## ScNaSeS [R3m]
r2SCAN + SOC results
r2SCAN Eg w/ SOC: 1.64 eV

## K2CdP2O7 [C2/c]
r2SCAN results
effective electron mass in the a direction: 0.50 m_e
me* along b: 0.54 m_e
effective electron mass along c*: 0.55 m_e

## lanthanum vanadium trioxide [Imma]
r2SCAN+U results
V/N: 12.1 A^3/atom
experiment: LaVO3 (Pnma): volume 12.08 Å³/atom (diffraction)

## NpPa3K4N8 [R-3m]
r2SCAN results
Np–N nearest-neighbor distance: 2.29 angstrom
Pa–N nearest-neighbor distance: 2.31 angstrom
K–N nearest-neighbor distance: 2.99 angstrom

## YbHg2 [P6/mmm]
r2SCAN results
bulk modulus K: 54 GPa

## Ga2Al2PBi3 [Amm2]
PBEsol results
remark: without LO-TO splitting
top zone-centre optical mode: 363 cm^-1

## zirconium titanate [I4_1md]
revTPSS results
hole effective mass mh* harmonically averaged over directions: 2.059 m_e

## cobaltous chromate [I4_1md]
r2SCAN+U results
unscreened Drude plasma frequency ħω_p: 1.58 eV
lowest-energy plasmon: 10.26 eV
percentage of solar radiation absorbed by an opaque slab: 67 %
luminous transmittance of a 10 nm thick film: 71 %
width of the energy range where the principal components of Re ε differ in sign: 0.00 eV
average interband dielectric loss factor ε″ over the 800–2500 nm band: 15

## NiAs-type zirconium monotelluride
r2SCAN results
ε1 at 633 nm: 0.30
imaginary part of the dielectric constant at a wavelength of 633 nm: 17

## C15H9ClO [P2_1]
r2SCAN+rVV10 results
V/N: 10.1 A^3/atom

## gold(II) fluoride [I4/mcm]
r2SCAN results
energy spacing of the two uppermost valence bands: 0.00 eV

## InTl2Na3I6 [C2/m]
r2SCAN+rVV10 results
main component Vzz of the EFG tensor at Tl: -3.13 ×10²¹ V/m²
η of the EFG at Tl: 0.01
main component Vzz of the EFG tensor at In: -1.15 ×10²¹ V/m²
η of the EFG at In: 0.00
In quadrupolar coupling constant CQ (absolute value): 21.4 MHz
highest nuclear quadrupole resonance frequency of indium: 3.57 MHz

## Cu2AgGa2 [Cmmm]
r2SCAN results
unscreened Drude plasma frequency ħω_p: 7.44 eV
smallest eigenvalue of the unscreened plasma frequency tensor: 6.28 eV
lowest-energy plasmon: 13.15 eV
plasmonic FOM (−Re ε/Im ε) at 633 nm: 0.72
percentage of solar radiation absorbed by an opaque slab: 26 %
luminous transmittance of a 10 nm thick film: 22 %

## AlCd2 [Cmmm], fixed Zn2Al cell
r2SCAN+rVV10 results
near-Fermi-level density of states (DOS, window half-width ≈ 0.2 eV): 0.272 states/eV per atom

## CdC10N2H8I2 [Cmmm], hole-type charge carriers
r2SCAN + SOC results
300 K Seebeck coefficient when doped to 1e+18 carriers per cubic centimeter: 607 μV/K
300 K Seebeck coefficient when doped to 1e+19 carriers per cubic centimeter: 409 μV/K
300 K Seebeck coefficient when doped to 1e+20 carriers per cubic centimeter: 213 μV/K
300 K Seebeck coefficient when doped to 1e+21 carriers per cubic centimeter: 17 μV/K

## CrSiS3 [R-3]
r2SCAN+rVV10 results
theoretical smallest valence-to-conduction band separation at the same k-point: 1.75 eV

## BaBi2S4 [Cc]
r2SCAN+rVV10 results
shear modulus G: 14.3 GPa
tensile modulus: 36.6 GPa
ν: 0.28
ρ: 6.03 g/cc
bulk modulus: 28.0 GPa
A^U: 0.83

## AlFe4CuS8 [P-4]
r2SCAN+DMFT at 600 K with no U on the anions and a fixed double counting, paramagnetic, from the conductivity under 0.5 eV results
effective plasma frequency ωp from the DMFT optical spectral weight below 0.5 eV: 3.03 eV

## glassy Hf0.1818Si0.1818N0.1818O0.4545, tungsten dopant on a hafnium site (W_{Hf}), averaged over sites
HSE06 results
remark: this method failed its lab check in oxides; a learned potential made the glass
U_eff = E(q+1) + E(q−1) − 2E(q) at q = +1: 0.75 eV
U_eff = E(q+1) + E(q−1) − 2E(q) at q = 0: 0.91 eV

## Cd4MgSeTe4 [Cm], sulfur dopant on a tellurium site (S_{Te}) (site 3 of 4), 1-in-12 replacement
PBEsol results
substitutional energy: -0.85 eV

## RuNb2(001) surface [I4/mmm], 9.6 Å thick layer
HSE06 results
theoretical band gap: 0.00 eV

## Ga3SbS3 [Cm]
r2SCAN results
mean bond length between the Ga site and its 4 nearest neighbours: 2.415 angstrom

## Au5Pd4Sm [P4/m]
r2SCAN results
ρ(300 K): 14.6 micro-ohm cm

## Ni8MnSc3 [R3m]
r2SCAN results
shortest Ni–Ni bond length: 2.39 angstrom
Sc–Ni nearest-neighbor distance: 2.72 angstrom
Mn–Ni nearest-neighbor distance: 2.76 angstrom